3C-SiC (F-43m), at 8 GPa
functional: DFT-PBEsol
mean coefficient of linear thermal expansion at T = 300 K: 1.858 10⁻⁶/K
Grüneisen constant γ at 300 K: 0.644
constant-pressure heat capacity (Cp) at 300 K: 26.32 J/(mol K)
entropy S at T = 298.15 K: 16.488 J/(mol K)
expt.: SiC (3C, F-43m) at ambient pressure: heat capacity 27 J/(mol K) (298 K); SiC (cubic, F-43m) at ambient pressure: standard entropy 17 J/(mol K); SiC (phase not stated) at ambient pressure: Grüneisen parameter 0.76 (300 K); SiC (β, F-43m) at ambient pressure: linear thermal expansion coefficient 4.4 10⁻⁶/K (ceramic, sintered with B and C additives)

rock salt SrTe (Fm-3m)
functional: PET-OMAD-S (machine-learned potential)
mean coefficient of linear thermal expansion at T = 300 K: 14.04 10⁻⁶/K
Grüneisen constant γ at 300 K: 1.233
constant-pressure heat capacity (Cp) at 300 K: 49.70 J/(mol K)
entropy S at T = 298.15 K: 92.12 J/(mol K)

B2SbP (P-4m2)
functional: PET-OMAD-S (machine-learned potential)
mean coefficient of linear thermal expansion at T = 300 K: 4.348 10⁻⁶/K
Grüneisen constant γ at 300 K: 0.854
constant-pressure heat capacity (Cp) at 300 K: 68.92 J/(mol K)
entropy S at T = 298.15 K: 64.36 J/(mol K)

CuY (R-3m)
functional: DFT-PBEsol
mean coefficient of linear thermal expansion at T = 300 K: 12.73 10⁻⁶/K
Grüneisen constant γ at 300 K: 1.454
constant-pressure heat capacity (Cp) at 300 K: 50.34 J/(mol K)
entropy S at T = 298.15 K: 86.58 J/(mol K)

rock salt RbCl (Fm-3m)
functional: DFT-PBEsol
mean coefficient of linear thermal expansion at T = 300 K: 37.79 10⁻⁶/K
Grüneisen constant γ at 300 K: 1.615
constant-pressure heat capacity (Cp) at 300 K: 51.70 J/(mol K)
entropy S at T = 298.15 K: 95.30 J/(mol K)
expt.: linear thermal expansion coefficient 36 10⁻⁶/K (NaCl type), Grüneisen parameter 1.39 (NaCl structure, from thermal data), heat capacity 52.4 J/(mol K) (298.15 K, evaluated compilation), standard entropy 95.9 J/(mol K) (298.15 K, evaluated compilation)

Li4Zn4AsP3 (P-43m)
functional: DFT-PBEsol
mean coefficient of linear thermal expansion at T = 300 K: 15.21 10⁻⁶/K
Grüneisen constant γ at 300 K: 1.334
constant-pressure heat capacity (Cp) at 300 K: 267.7 J/(mol K)
entropy S at T = 298.15 K: 309.6 J/(mol K)
birefringence n∥ − n⊥ relative to the optic axis: 0.000

B1 ScSb
functional: DFT-PBEsol
mean coefficient of linear thermal expansion at T = 300 K: 11.02 10⁻⁶/K
Grüneisen constant γ at 300 K: 1.474
constant-pressure heat capacity (Cp) at 300 K: 48.38 J/(mol K)
entropy S at T = 298.15 K: 71.26 J/(mol K)

rutile-type SiO2
functional: PET-OMAD-S (machine-learned potential)
mean coefficient of linear thermal expansion at T = 300 K: 4.559 10⁻⁶/K
Grüneisen constant γ at 300 K: 1.260
constant-pressure heat capacity (Cp) at 300 K: 42.78 J/(mol K)
entropy S at T = 298.15 K: 25.257 J/(mol K)
expt.: linear thermal expansion coefficient 8 10⁻⁶/K (stishovite, along a, 291 to 773 K), Grüneisen parameter 1.13 (stishovite, 298 K, ultrasonic pulse), heat capacity 10.27 cal/(mol K) (stishovite, 298 K), standard entropy 24 J/(mol K) (polycrystal, 298.15 K, thermal relaxation calorimetry)

GaAgTe2 (I-42d)
functional: PET-OMAD-S (machine-learned potential)
mean coefficient of linear thermal expansion at T = 300 K: 8.472 10⁻⁶/K
Grüneisen constant γ at 300 K: 0.876
constant-pressure heat capacity (Cp) at 300 K: 97.24 J/(mol K)
entropy S at T = 298.15 K: 178.00 J/(mol K)
expt.: linear thermal expansion coefficient 4.2 10⁻⁶/K, standard entropy 186.8 J/(mol K) (298 K, EMF)

Al3Ru4Si (Im-3m)
functional: DFT-PBEsol
mean coefficient of linear thermal expansion at T = 300 K: 7.994 10⁻⁶/K
Grüneisen constant γ at 300 K: 1.974
constant-pressure heat capacity (Cp) at 300 K: 182.16 J/(mol K)
entropy S at T = 298.15 K: 196.16 J/(mol K)

AlN (F-43m)
functional: PET-OMAD-S (machine-learned potential)
mean coefficient of linear thermal expansion at T = 300 K: 3.205 10⁻⁶/K
Grüneisen constant γ at 300 K: 0.766
constant-pressure heat capacity (Cp) at 300 K: 30.90 J/(mol K)
entropy S at T = 298.15 K: 21.14 J/(mol K)
expt.: AlN (P63mc): linear thermal expansion coefficient 4.3 10⁻⁶/K (ceramic, 298 to 673 K, 99.8% pure), heat capacity 30.6 J/(mol K) (ceramic), standard entropy 20.17 J/(mol K) (298.15 K)

rock-salt InN (Fm-3m)
functional: DFT-PBEsol
mean coefficient of linear thermal expansion at T = 300 K: 11.71 10⁻⁶/K
Grüneisen constant γ at 300 K: 2.241
constant-pressure heat capacity (Cp) at 300 K: 43.54 J/(mol K)
entropy S at T = 298.15 K: 48.54 J/(mol K)
expt.: InN (P63mc): standard entropy 10.4 cal/(mol K) (298.15 K); InN (wurtzite, P63mc): linear thermal expansion coefficient 3.8 10⁻⁶/K (298 K), heat capacity 41.22 J/(mol K)

KI (Fm-3m)
functional: PET-OMAD-S (machine-learned potential)
mean coefficient of linear thermal expansion at T = 300 K: 40.09 10⁻⁶/K
Grüneisen constant γ at 300 K: 1.494
constant-pressure heat capacity (Cp) at 300 K: 52.00 J/(mol K)
entropy S at T = 298.15 K: 109.90 J/(mol K)
expt.: linear thermal expansion coefficient 40 10⁻⁶/K (300 K), Grüneisen parameter 1.63 (298 K, thermal expansion), heat capacity 52.9 J/(mol K) (298 K), standard entropy 106.3 J/(mol K) (298.15 K)

rock-salt CaO (Fm-3m)
functional: DFT (LDA)
mean coefficient of linear thermal expansion at T = 300 K: 10.59 10⁻⁶/K
Grüneisen constant γ at 300 K: 1.552
constant-pressure heat capacity (Cp) at 300 K: 42.22 J/(mol K)
entropy S at T = 298.15 K: 38.36 J/(mol K)
expt.: linear thermal expansion coefficient 13.5 10⁻⁶/K (273 to 973 K), Grüneisen parameter 1.19 (lime, 298 K), heat capacity 42.8 J/(mol K), standard entropy 38.1 J/(mol K) (298.15 K)

WTa (Pm-3m)
functional: PET-OMAD-S (machine-learned potential)
mean coefficient of linear thermal expansion at T = 300 K: 6.720 10⁻⁶/K
Grüneisen constant γ at 300 K: 1.943
constant-pressure heat capacity (Cp) at 300 K: 48.54 J/(mol K)
entropy S at T = 298.15 K: 73.44 J/(mol K)

B2 AlIr
functional: DFT-PBE
mean coefficient of linear thermal expansion at T = 300 K: 8.392 10⁻⁶/K
Grüneisen constant γ at 300 K: 2.135
constant-pressure heat capacity (Cp) at 300 K: 45.94 J/(mol K)
entropy S at T = 298.15 K: 56.42 J/(mol K)